First-principles data

orthorhombic Ba6Ni2In [Immm, orthorhombic]
functional: r2SCAN
formation energy relative to the convex hull: 84 meV atom⁻¹
cohesive energy: 2.74 eV/atom
electronic density of states at the Fermi level N(E_F): 0.83 per eV per atom
γ_band: 17.73 mJ/(mol K²)
density: 4.79 g/cm³

rock-salt AlN
functional: r2SCAN, harmonic
ω_upper/ω_lower of the lowest phonon gap (r2SCAN, 1 if none): 1
r2SCAN ZPE: 93.0 meV atom⁻¹
vibrational contribution to the entropy at 298 K using the r²SCAN functional: 20.0 J/(mol K)
experiment: AlN (P63mc): standard entropy 20.8 J/(mol K) (298 K)

monoclinic CoTi4S8 [C2/m, monoclinic]
functional: r2SCAN, quasi-harmonic to first order, at constant pressure, with the electrons' part, if any
C_P (r²SCAN, T = 300 K): 298 J/(mol K)

monoclinic CoPd2Pt8 [C2/m, monoclinic]
functional: r2SCAN
formation energy relative to the convex hull: 9 meV atom⁻¹
cohesive energy: 5.38 eV/atom
electronic density of states at the Fermi level N(E_F): 1.22 per eV per atom
γ_band: 31.8 mJ/(mol K²)
density: 18.53 g/cm³
formation energy with SOC: -0.066 eV/atom

rhombohedral In6ReO12 [R-3, rhombohedral]
functional: r2SCAN
lattice vibrational entropy at 50 K: 36 J/(mol K)
lattice vibrational entropy at 100 K: 118 J/(mol K)
lattice vibrational entropy at 200 K: 279 J/(mol K)
lattice vibrational entropy at 298 K: 416 J/(mol K)
lattice vibrational entropy at 600 K: 705 J/(mol K)
lattice vibrational entropy at 1000 K: 939 J/(mol K)

cubic ScLaNi4 [F-43m, cubic]
functional: PBEsol+DMFT
coefficient of the T-linear term in the electronic heat capacity: 5.562 mJ/(mol K²)

tetragonal ordered ZrIn0.75Al0.25 [P4/mmm, tetragonal]
functional: r2SCAN
formation energy relative to the convex hull: 13 meV atom⁻¹
cohesive energy: 4.64 eV/atom
electronic density of states at the Fermi level N(E_F): 0.59 per eV per atom
γ_band: 2.80 mJ/(mol K²)
density: 7.19 g/cm³

cubic RuCo2Ga [Fm-3m, cubic]
functional: PBEsol+DMFT
coefficient of the T-linear term in the electronic heat capacity: 107.56 mJ/(mol K²)

cubic MgMnCr4Se8 [F-43m, cubic]
functional: r2SCAN
C_v(50 K): 84 J/(mol K)
C_v(100 K): 204 J/(mol K)
C_v(200 K): 298 J/(mol K)
C_v(298 K): 325 J/(mol K)
C_v(600 K): 343 J/(mol K)
C_v(1000 K): 347 J/(mol K)

tetragonal CoPtCu [I4mm, tetragonal]
functional: PBEsol+DMFT
coefficient of the T-linear term in the electronic heat capacity: 64.65 mJ/(mol K²)

trigonal Y2AgGa3 [P3m1, trigonal]
functional: r2SCAN
formation energy relative to the convex hull: 27 meV atom⁻¹
cohesive energy: 3.92 eV/atom
electronic density of states at the Fermi level N(E_F): 0.21 per eV per atom
γ_band: 2.94 mJ/(mol K²)
density: 6.56 g/cm³

NiPtP [Pmn21]
functional: r2SCAN
formation energy relative to the convex hull: 69 meV atom⁻¹
cohesive energy: 5.02 eV/atom
electronic density of states at the Fermi level N(E_F): 0.37 per eV per atom
γ_band: 2.64 mJ/(mol K²)
density: 11.67 g/cm³
formation energy with SOC: -0.429 eV/atom

Ta2O5-TiO2-GeO2 glass (26.4 mol% TiO2 and 18.6 mol% GeO2, balance Ta2O5)
functional: r2SCAN+rVV10
remark: a learned potential made the glass
S_vib(300 K): 2.38 k_B per atom
zero-point energy per atom: 73.3 meV atom⁻¹

cubic Rh7Sb [Fm-3m, cubic]
functional: r2SCAN
formation energy relative to the convex hull: 18 meV atom⁻¹
cohesive energy: 5.20 eV/atom
electronic density of states at the Fermi level N(E_F): 1.03 per eV per atom
γ_band: 19.44 mJ/(mol K²)
density: 12.14 g/cm³
formation energy with SOC: -0.119 eV/atom

monoclinic Ti4Ta2Si3C3 [C2/c, monoclinic]
functional: r2SCAN
formation energy relative to the convex hull: 42 meV atom⁻¹
cohesive energy: 6.75 eV/atom
electronic density of states at the Fermi level N(E_F): 0.35 per eV per atom
γ_band: 10.0 mJ/(mol K²)
density: 7.14 g/cm³
formation energy with SOC: -0.794 eV/atom

Sr6BiAl(BO3)6 [R-3]
functional: r2SCAN
lattice vibrational entropy at 50 K: 48 J/(mol K)
lattice vibrational entropy at 100 K: 170 J/(mol K)
lattice vibrational entropy at 200 K: 413 J/(mol K)
lattice vibrational entropy at 298 K: 608 J/(mol K)
lattice vibrational entropy at 600 K: 1040 J/(mol K)
lattice vibrational entropy at 1000 K: 1411 J/(mol K)

cubic Lu15Co16Ni17 [F-43m, cubic]
functional: PET-OMat, by thermodynamic integration
m.p. (universal ML force field): 1183 K
latent heat of fusion (universal MLIP): 869 kJ/mol
relative volume change upon melting from a universal machine-learning interatomic potential: 8.0 %

chalcopyrite AgGaSe2 [I-42d, tetragonal]
functional: r2SCAN
equilibrium volume at room temperature: 25.06 Å3/atom
crystal density (300 K): 5.56 g/cm³
static bulk modulus B_0: 58 GPa
bulk modulus of elasticity at 0 K: 56 GPa
bulk modulus of elasticity at room temperature: 56 GPa
constant-pressure heat capacity at room temperature: 95.6 J/(mol K)
experiment: volume 24.26 Å³/atom (diffraction), density 5.7 g/cm³ (chalcopyrite, 298 K), bulk modulus 54.8 GPa (chalcopyrite)

orthorhombic Y2Ni2Au [Cmmm, orthorhombic]
functional: r2SCAN
formation energy relative to the convex hull: 17 meV atom⁻¹
cohesive energy: 4.78 eV/atom
electronic density of states at the Fermi level N(E_F): 0.72 per eV per atom
γ_band: 8.50 mJ/(mol K²)
density: 8.59 g/cm³
formation energy with SOC: -0.600 eV/atom

V4Mo3Cr2 [C2/m]
functional: r2SCAN
formation energy relative to the convex hull: 75 meV atom⁻¹
cohesive energy: 4.75 eV/atom
electronic density of states at the Fermi level N(E_F): 0.67 per eV per atom
γ_band: 14.22 mJ/(mol K²)
density: 8.11 g/cm³

orthorhombic In6PAs4Sb [Pmm2, orthorhombic]
functional: PBEsol
min. optical phonon freq. at Γ (imag. as negative): 29.08 cm-1
average linear thermal expansion coefficient at room temperature: 3.899 10⁻⁶/K
Grüneisen coefficient at a temperature of 300 K: 0.467
C_p(300 K): 284.8 J/(mol K)
entropy at 298.15 K: 478.3 J/(mol K)

orthorhombic CaPd6Sn6 [Immm, orthorhombic]
functional: r2SCAN
formation energy relative to the convex hull: 41 meV atom⁻¹
cohesive energy: 4.10 eV/atom
electronic density of states at the Fermi level N(E_F): 0.43 per eV per atom
γ_band: 13.3 mJ/(mol K²)
density: 9.15 g/cm³
formation energy with SOC: -0.535 eV/atom

cubic SrY3Co [Pm-3m, cubic]
functional: r2SCAN
formation energy relative to the convex hull: 97 meV atom⁻¹
cohesive energy: 3.73 eV/atom
electronic density of states at the Fermi level N(E_F): 0.95 per eV per atom
γ_band: 11.20 mJ/(mol K²)
density: 4.32 g/cm³

P-AuBr
functional: r2SCAN+rVV10
lattice vibrational entropy at 50 K: 25.2 J/(mol K)
lattice vibrational entropy at 100 K: 49.8 J/(mol K)
lattice vibrational entropy at 200 K: 80.6 J/(mol K)
lattice vibrational entropy at 298 K: 99.6 J/(mol K)
lattice vibrational entropy at 600 K: 134.0 J/(mol K)
lattice vibrational entropy at 1000 K: 159.4 J/(mol K)